First-principles data

[r2SCAN+U+rVV10] NH4VO(PO4)·H2O (P21): C_V at 50 K = 26 J/(mol K), C_V at 100 K = 72 J/(mol K), C_V at 200 K = 144 J/(mol K), C_V at 298 K = 189 J/(mol K), C_V at 600 K = 260 J/(mol K), C_V at 1000 K = 304 J/(mol K)
[r2SCAN meta-GGA] Cu8MgSn3 (P3m1): convex hull distance ΔE_hull = 80 meV atom⁻¹, atomisation energy per atom = 3.53 eV atom⁻¹, total density of states (TDOS) at E_F = 0.27 per eV per atom, band-structure Sommerfeld coefficient γ_band = 7.8 mJ/(mol K²), crystallographic density D_x = 8.29 g/cm3, heat of formation with spin-orbit effects included = 0.024 eV atom⁻¹
[PBEsol+DMFT] Bi2Pd (C2/m): Sommerfeld constant = 3.171 mJ/(mol K²); vs experimental value: Bi2Pd (I4/mmm): Sommerfeld coefficient = 7.38 mJ/(mol K²) (at a low temperature, by relaxation calorimetry, on a single crystal)
[DFT (PBEsol)] InYAuAg (F-43m): lowest q = 0 optical phonon frequency ν_opt (minus sign if imaginary) = 79.50 cm-1, directionally averaged linear coefficient of thermal expansion (CTE) at 300 K = 15.79 ×10⁻⁶ K⁻¹, macroscopic Grüneisen parameter at 300 K = 2.324, constant-pressure heat capacity at 300 K = 101.80 J/(mol K), S at 298.15 K = 188.00 J/(mol K)
[r2SCAN+rVV10] amorphous As29Ge28Te23Se20 (remark: a learned potential made the glass): phonon entropy at 300 K = 4.97 k_B per atom, zero point energy E_ZP = 25.8 meV atom⁻¹
[r2SCAN+rVV10] CuIn3As2Te2 (P-4m2): convex hull distance ΔE_hull = 1 meV atom⁻¹, atomisation energy per atom = 3.25 eV atom⁻¹, total density of states (TDOS) at E_F = 0.002 per eV per atom, band-structure Sommerfeld coefficient γ_band = 0.032 mJ/(mol K²), crystallographic density D_x = 5.82 g/cm3, heat of formation with spin-orbit effects included = -0.343 eV atom⁻¹
[r2SCAN+U] As2CrO8Pa (Cm): convex hull distance ΔE_hull = 252 meV atom⁻¹, total density of states (TDOS) at E_F = 0.20 per eV per atom, band-structure Sommerfeld coefficient γ_band = 5.5 mJ/(mol K²), crystallographic density D_x = 5.88 g/cm3, heat of formation with spin-orbit effects included = -2.102 eV atom⁻¹
[PET-OMAD-S (machine-learned potential)] PtAlSn (F-43m): directionally averaged linear coefficient of thermal expansion (CTE) at 300 K = 10.46 ×10⁻⁶ K⁻¹, macroscopic Grüneisen parameter at 300 K = 1.840, constant-pressure heat capacity at 300 K = 71.94 J/(mol K), S at 298.15 K = 106.35 J/(mol K)